Computed values

r²SCAN predicts that Rb4SrPu3O12 in Im-3m has a compression modulus of 97 GPa.

GGA-PBEsol gives GaZr4C2 in Cmcm a density ρ of 6.78 g/cc, a decomposition energy ΔEd (compound minus competing phases) of 28 meV atom⁻¹ and an electronic density of states at the Fermi level N(EF) of 0.51 per eV per atom.

r²SCAN predicts that ReSi on CdTe(001) has an interfacial energy γ of 1.61 J/m².

r2SCAN+rVV10 predicts that AlIn2As3 in Cc has a calculated bandgap energy of 0.94 eV.

GGA-PBEsol predicts that ordered AlP0.75As0.25 in Amm2 has a static dielectric constant ε0 of 10.8.

r²SCAN gives Ru2Ba3O7 in I4/mmm a real part of the relative permittivity at 633 nm of 3.9 and an imaginary relative permittivity (2nk) at 633 nm of 0.45.

r2SCAN+rVV10 predicts that Cs5Nb2S4Cl9 in Immm (at 300 K) has a cubic-to-harmonic force ratio in percent at classical thermal displacements of 20, a four-phonon percentage of the total scattering rate of heat-carrying phonons of 11 and a 100 × κC/(κP + κC) of 15.

r2SCAN with HSE06 band edges predicts that N on O's site in BaAlNbO5 in C2/c (site 4e at 0 0.06 0.25) has a (3+/2+) charge transition level above the VBM of 1.55 eV and a (3+/2+) charge transition level below the CBM of 2.93 eV.

r²SCAN predicts that SnZn6Ca12 in Im-3 has a shortest Zn–Zn bond length of 2.50 Å, a shortest Ca–Zn bond length of 2.97 Å and a shortest Ca–Sn bond length of 3.61 Å.

r²SCAN gives Y2Ni4AlGe3 in P-4m2 a shear elastic modulus of 57.4 GPa, a Young modulus of 151 GPa, a Poisson's ratio of 0.31, a density ρ of 6.93 g/cc, a modulus of hydrostatic compression of 133 GPa and an elastic anisotropy (universal index) of 0.37.

GGA-PBEsol gives InAg2Gd in P4/mmm (P4/mmm order with 33% unlike pairs) an average volume per atom of 21.6 Å^3/atom. When InAg2Gd (Fm-3m) is measured, the volume is 21.12 Å³/atom (diffraction).

PET-OMat-S (machine-learned potential) predicts that SnPb2MgS4 in C2/m has a compression modulus of 53 GPa.

r²SCAN gives PtPdF6 in R-3 (remark: without LO-TO splitting) a highest optical phonon frequency at Γ of 568 cm-1.

r²SCAN gives ordered Cd0.5Zn0.5O in Cmc2_1 a Fröhlich coupling constant α for electrons of 0.453, an Eb (electron polaron) of 26 meV, an electron polaron effective mass of 0.12 mₑ, a dimensionless Fröhlich hole–phonon coupling constant of 1.62, a binding energy E_pol of a hole polaron of 96 meV and a m* (hole polaron) of 1.7 mₑ.

r²SCAN gives GaSbO4 in P2_1/c a net magnetization of 0.00 μB/atom.

r2SCAN+rVV10 gives CoAl(110) on TaN(10−10) (tungsten carbide structure) a work of interfacial separation per unit area of 2.48 J/m², a work of adhesion (lesser of the work of separation and twice the metal surface energy) of 2.48 J/m², a θc of 94.1 deg and an interfacial separation of 1.79 Å.

r2SCAN+SOC gives ordered GeTe0.5Se0.5 in R3m (remark: The undoped crystal's own electrons and holes change the coefficient by 10 μV/K or more up to 10¹⁸ per cm³ at 300 K, up to 10¹⁹ at 600 K and up to 10²⁰ at 900 K, and the second set's often at heavier doping and lower temperature too. Those values, of which some even have their sign reversed, hang on the gap, and on giving electrons and holes the same relaxation time. r2SCAN usually makes a gap too narrow. HSE06 gives these bands a gap of 0.30 eV) a relaxation-time-normalized electrical conductivity of the undoped crystal at room temperature of 0.17 ×10¹⁸ per Ω m s, a relaxation-time-normalized electrical conductivity of the undoped crystal at 600 K of 1.9 ×10¹⁸ per Ω m s and a relaxation-time-normalized electrical conductivity of the undoped crystal at 900 K of 5.3 ×10¹⁸ per Ω m s.

r²SCAN gives CdAgNaSeS in P3m1 (+1.5% uniaxial strain along [1-100]) an average transverse strain of -0.493 %.

SevenNet-l3i5 (machine-learned potential) gives Al2BNP2 in Cm a compression modulus of 102 GPa.

r²SCAN gives MgZr in P4/nmm a Zr 4d electron count per atom (filled states) of 3.2 and a zirconium 4d band centre (filled states only, Fermi level at zero) of -1.39 eV.

r2SCAN+U predicts that TiTaO4 in I41md has a shortest Ta–O bond length of 1.94 Å and a shortest Ti–O bond length of 1.99 Å.

r²SCAN gives LaGeSbO6 in P312 a ΔEf of -2.36 eV/atom.

HSE gives Cu3Sn in P63/mmc a calculated bandgap energy of 0.00 eV. When Cu3Sn (Cmcm) is measured, the band gap is 0 eV (metallic, no gap).

HSE gives the Ge-Ti pair (GeAl–TiAl) in wurtzite AlN in P6_3mc a pair binding energy (positive = bound) for Ge_Al¹⁺ + Ti_Al¹⁺ ⇌ (Ge_Al-Ti_Al)²⁺ of -0.57 eV, a pair binding energy (positive = bound) for Ge_Al¹⁺ + Ti_Al⁰ ⇌ (Ge_Al-Ti_Al)¹⁺ of 0.09 eV, a pair binding energy (positive = bound) for Ge_Al¹⁻ + Ti_Al⁰ ⇌ (Ge_Al-Ti_Al)¹⁻ of 0.80 eV and a pair binding energy (positive = bound) for Ge_Al¹⁻ + Ti_Al¹⁻ ⇌ (Ge_Al-Ti_Al)²⁻ of 0.23 eV.

r²SCAN predicts that NiAs-type TiSb has a principal component of the electric field gradient at the titanium site of -5.84 ×10²¹ V/m², a η of the EFG at Ti of 0.03, an unsigned quadrupole coupling constant (QCC) of Ti of 34.9 MHz, a Ti NQR frequency ν_NQR (highest line) of 7.47 MHz, a principal component of the electric field gradient at the antimony site of 3.49 ×10²¹ V/m² and a η of the EFG at Sb of 0.01.

r2SCAN+rVV10 gives UAl3 in Pm-3m (remark: in its own antiferromagnetic order) a net magnetization of 0.00 μB/atom.

Boltzmann equation in r2SCAN gives Sr2CaO3 in Fddd a r2SCAN Boltzmann-transport lattice thermal conductivity anisotropy (highest/lowest direction) at room temperature of 1.17, a smallest principal value of the lattice thermal conductivity tensor at room temperature from the Boltzmann transport equation with r²SCAN of 5.69 W/(m·K), a mean phonon Γ/ω (r2SCAN, 300 K) of 2.8 % and an orientation-averaged phonon thermal conductivity at room temperature from r²SCAN Boltzmann transport calculations of 6.22 W/(m·K).

r²SCAN predicts that Cu2Ti3Sc in P4mm has a DOS at the Fermi level of 0.77 per eV per atom.

r²SCAN predicts that hexagonal α-Al2S3 has a me* of 0.64 mₑ.

r²SCAN predicts that a (021)-oriented VUCsO6 surface in P2_1/c (terminated by a half layer of O over Cs, from the bulk band edges) has a surface electron affinity of 3.93 eV.

r2SCAN+rVV10 predicts that Sn2Cs2S3 in C2/c has a shear elastic modulus of 6 GPa and a Young modulus of 15 GPa.

r²SCAN gives a statistically disordered mixed crystal of ZnxMg1−xGeP2 (x = 0.25) in I-42d a ΔEf of -0.36 eV/atom.